NbW2B4 in Immm by DFT-r2SCAN → bulk modulus 337 GPa
rhombohedral CSbZr$_{6}$ in No. 148 by DFT-HSE06 → bulk modulus 117 GPa
tetragonal AsInS$_{4}$ in No. 82 by DFT-HSE06 → bulk modulus 16 GPa
trigonal O$_{6}$SrTeTi in No. 163 by DFT-r2SCAN → bulk modulus 103 GPa
akermanite Ca$_{2}$MgO$_{7}$Si$_{2}$, on the r2SCAN structure by RPA → bulk modulus 96 GPa; vs observed: bulk modulus = 93.5 GPa (powder, synchrotron X-ray diffraction)
tetragonal Mn$_{2}$Ti$_{3}$W in No. 123 by DFT-r2SCAN → bulk modulus 105 GPa
orthorhombic La$_{4}$S$_{5}$Se in No. 71 by r2SCAN+rVV10 → bulk modulus 66 GPa
triclinic Al$_{11}$Mn$_{4}$ by DFT-r2SCAN → bulk modulus 92 GPa
rhombohedral CCsEr$_{6}$I$_{12}$ in No. 148 by DFT-r2SCAN → bulk modulus 17 GPa
rhombohedral AlAsIn$_{4}$P$_{4}$ in No. 160 by PET-MAD-S 1.6+D3(BJ) (machine-learned potential) → bulk modulus 68 GPa
monoclinic CrFO$_{4}$Y in No. 12 by DFT-r2SCAN → bulk modulus 77 GPa
monoclinic CdMg$_{4}$Se$_{6}$Zn in No. 10 by PET-MAD-S 1.6 (machine-learned potential) → bulk modulus 67 GPa